Simulation summary

At the DFT (PBEsol) level, zircon-type ScAsO4 (I41/amd) shows a mean atomic volume of 12 Å³/atom.
According to PET-OMAD-S (machine-learned potential), monoclinic ordered Na0.5Li0.5AsSe2 (Cm, No. 8) (uniaxial strain ∥ [010]: +1%) has a mean atomic volume of 23 Å³/atom.
According to r2SCAN+rVV10, ThBiAs (I4/mmm) has a mean atomic volume of 28 Å³/atom.
According to r2SCAN meta-GGA, Ba2Ag3Ge5 (Ibam) has a mean atomic volume of 23 Å³/atom.
At the r2SCAN+U+rVV10 level, tetragonal Cl5CsFe2O (P4/mmm, No. 123) shows a mean atomic volume of 23 Å³/atom.
According to r2SCAN+rVV10, hexagonal As4ClNaO6 (P6/mmm, No. 191) has a mean atomic volume of 17 Å³/atom.
At the CHGNet 0.3.0 (machine-learned potential) level, InAlN2 (P3m1) (-3.6% biaxial strain in the (10-10) plane) shows a mean atomic volume of 13 Å³/atom.
According to DFT (PBEsol), zinc blende GaSb (F-43m, No. 216) (under 0.5 GPa) has a mean atomic volume of 28 Å³/atom.
According to r2SCAN+rVV10, K3NaAu2P2 (Pm) has a mean atomic volume of 26 Å³/atom.
At the r2SCAN meta-GGA level, MgSc2F8 (Amm2) shows a mean atomic volume of 15 Å³/atom.
When PdTe (P63/mmc) is measured, the volume is 21.17 Å³/atom (diffraction). At the DFT (PBE) level, kotulskite (PdTe) shows a mean atomic volume of 22 Å³/atom.
At the HSE06 hybrid DFT level, monoclinic AgCu4LuS4 (Pc, No. 7) shows a mean atomic volume of 18 Å³/atom.
According to r2SCAN+U, cubic CaFeNbO6Sr (F-43m, No. 216) has a mean atomic volume of 12 Å³/atom.
According to r2SCAN+rVV10, KYBe4N4 (P4/nbm) has a mean atomic volume of 12 Å³/atom.
At the r2SCAN+rVV10 level, orthorhombic BaSe3Ti (Cmc2_1, No. 36) shows a mean atomic volume of 26 Å³/atom.
At the DFT (PBEsol) level, cubic AgBiMg (F-43m, No. 216) shows a mean atomic volume of 24 Å³/atom.